CaGdAgS3 in C2/c by r²SCAN+rVV10 => average volume per atom 22.2 Å^3/atom
cubic RbCu3S3 in Pm-3n by r2SCAN meta-GGA => average volume per atom 19.3 Å^3/atom
orthorhombic Te2SeO7 in Pmn21 by r²SCAN+rVV10 => average volume per atom 15.1 Å^3/atom
trigonal Mg3SbAs in P3m1 by r2SCAN meta-GGA => average volume per atom 23.7 Å^3/atom
cubic TiWIrAl in F-43m by r2SCAN meta-GGA => average volume per atom 14.7 Å^3/atom
InAlNSb in R3m by SevenNet-l3i5 (machine-learned potential) => average volume per atom 22.3 Å^3/atom
CaPdSn in P-62m by DFT (PBE) => average volume per atom 22.9 Å^3/atom
tetragonal WCu in P4/nmm by DFT-LDA => average volume per atom 13.5 Å^3/atom
triclinic TlFeSbCl6 in P-1 by r²SCAN+rVV10 => average volume per atom 28.1 Å^3/atom
rhombohedral In3GaNAs3 in R3m by DFT (PBE) => average volume per atom 25.1 Å^3/atom
inverse perovskite La3InN by r2SCAN meta-GGA => average volume per atom 27.2 Å^3/atom [experiment: volume = 26.96 Å³/atom (diffraction)]
monoclinic TlPaO4 in C2/c by r2SCAN meta-GGA => average volume per atom 13.5 Å^3/atom
CuAc2O4 in I4/mmm by r2SCAN meta-GGA => average volume per atom 15.8 Å^3/atom
La3Sb5O12 in I-43m by r2SCAN meta-GGA => average volume per atom 17.5 Å^3/atom
BaB2O4 in Imma by r2SCAN meta-GGA => average volume per atom 11.7 Å^3/atom [experiment: BaB2O4 (R3c): volume = 13.66 Å³/atom (163 K, diffraction)]
hexagonal La2Fe2Cl in P63/mmc by r2SCAN meta-GGA => average volume per atom 24.3 Å^3/atom
PtBe in P213 by r2SCAN meta-GGA => average volume per atom 11.8 Å^3/atom
trigonal TiAg in P-3m1 by PW91 => average volume per atom 17.6 Å^3/atom [experiment: TiAg (P4/mmm): volume = 17.17 Å³/atom (diffraction)]
defect chalcopyrite mercury gallium telluride in I-4 by DFT (PBE) => average volume per atom 33.6 Å^3/atom
tetragonal Co2NiAl4 in P4/mmm by r2SCAN meta-GGA => average volume per atom 12.9 Å^3/atom
RbAlTe2 in C2/c by DFT (PBE) => average volume per atom 40.8 Å^3/atom
chalcopyrite CdSiAs2 in I-42d by DFT (PBE) => average volume per atom 24.8 Å^3/atom
Ti3PO2 in P-3m1 by r2SCAN meta-GGA => average volume per atom 11.7 Å^3/atom
rock-salt tin antimonide in Fm-3m by r2SCAN meta-GGA => average volume per atom 28.9 Å^3/atom [experiment: volume = 28.79 Å³/atom (diffraction)]
rhombohedral BaFe2(PO4)2 in R-3 by r²SCAN+U => average volume per atom 12.4 Å^3/atom
rhombohedral Ag2Y2MgTe5 in R3m by r²SCAN+rVV10 => average volume per atom 31.7 Å^3/atom
orthorhombic IrCuB in Fddd by DFT (PBE) => average volume per atom 12.3 Å^3/atom [experiment: IrCuB (Fdd2): volume = 11.74 Å³/atom (diffraction)]
NbN2 in P-6m2 by r2SCAN meta-GGA => average volume per atom 10.6 Å^3/atom
monoclinic La3EuO4Se2 in Pm by r2SCAN meta-GGA => average volume per atom 20.3 Å^3/atom
hexagonal TaMoAs2 in P-6m2 by r2SCAN meta-GGA => average volume per atom 16.8 Å^3/atom
Rb in Im-3m, at 2 GPa by DFT (PBEsol) => average volume per atom 60.5 Å^3/atom [experiment: Rb (Im-3m) at ambient pressure: volume = 88.56 Å³/atom (90 K, diffraction)]
beta-PbO2 in P42/mnm, at 6 GPa by r2SCAN meta-GGA => average volume per atom 13.6 Å^3/atom [experiment: PbO2 (P42/mnm) at ambient pressure: volume = 13.87 Å³/atom (diffraction)]